DFT results

Measurements on Ba3SnO (Pm-3m) find a volume of 32.34 Å³/atom (diffraction).
Q: What does MACE-MPA-0 (machine-learned potential) give for antiperovskite Ba3SnO in Pm-3m?
A: The mean atomic volume is 33.2 Å³ per atom.